Experiment gives CaWO4 (I41/a) a bulk modulus of 74 GPa (scheelite, powder, ADXRD in diamond-anvil cell). According to PET-OMat-S (machine-learned potential), tetragonal CaWO₄ has a bulk modulus B0 of 73 GPa. At the DFT-r2SCAN level, Sr₂Ru₂Ga₂C (C2/m) shows a bulk modulus B0 of 49 GPa. According to DFT-r2SCAN, Gd₃Zn₁₁ (Immm) has a bulk modulus B0 of 82 GPa. According to DFT-r2SCAN, MnCo₁₀B₃ (Fm-3m) has a bulk modulus B0 of 206 GPa. According to DFT-r2SCAN, Mn2VSe4 (C2/m) has a bulk modulus B0 of 68 GPa. According to DFT-PBEsol, HgSiF₆ (R-3) has a bulk modulus B0 of 25 GPa. According to DFT (LDA), WGeSi (I4mm) has a bulk modulus B0 of 220 GPa. According to r2SCAN+U, Mn₂(BO₃)F (Pnma) has a bulk modulus B0 of 118 GPa. At the DFT-r2SCAN level, Mn₂MoO₅ (I4₁/amd) shows a bulk modulus B0 of 101 GPa. At the DFT-r2SCAN level, Sc₃GaO (P6₃/mmc) shows a bulk modulus B0 of 92 GPa. According to DFT-r2SCAN, GdCrO3 (Pnma) has a bulk modulus B0 of 204 GPa. As measured, BaSe (Fm-3m) has a bulk modulus of 36 GPa (rock-salt). According to PBE+D3, rock-salt BaSe (Fm-3m) has a bulk modulus B0 of 39 GPa.